Calculated properties

At the HSE06+D3(BJ) level, InGa₇Se₆S₂ [#156] (-2% [112̄0] uniaxial strain) shows a volume per atom of 23 Å³/atom.

According to r²SCAN, palladium titanium sulfide (PdTi₄S₈) [#166] has a volume per atom of 19 Å³/atom.

According to r²SCAN, the Co-Pt-Cu compound CoPt₈Cu₂ [#12] has a volume per atom of 14 Å³/atom.

At the PET-MAD-S 1.6 (machine-learned potential) level, zirconium oxide (Zr₃O) [#182] shows a volume per atom of 18 Å³/atom. When Zr3O (R-3c) is measured, the volume is 17.83 Å³/atom (diffraction).

At the OFR2 level, PtAgCuAl [Pmmm] shows a volume per atom of 14 Å³/atom.

At the HSE06 level, Sc₂PN [#123] shows a volume per atom of 15 Å³/atom.

According to PBEsol, mercury manganese selenide (HgMn₆Se₇) [#119] has a volume per atom of 25 Å³/atom.

According to rVV10, carbon dioxide [#167] has a volume per atom of 14 Å³/atom. Experiment gives CO2 (Pa-3) a volume of 14.82 Å³/atom (150 K, diffraction).

According to r²SCAN, Sc₄Se₃S [#221] has a volume per atom of 20 Å³/atom.

According to r2SCAN+U, Tm2Cu(SO4)2(TeO3)2 [P-1] has a volume per atom of 13 Å³/atom. In the lab, it shows a volume of 13.17 Å³/atom (298 K, diffraction).

According to r2SCAN+rVV10, lead tin telluride (PbSn₃Te₄) [#221] has a volume per atom of 32 Å³/atom.

According to r2SCAN+rVV10, CHN₅O₃ [#9] has a volume per atom of 11 Å³/atom. In experiments on CHN5O3 (Cc), the volume is 11.22 Å³/atom (173 K, diffraction).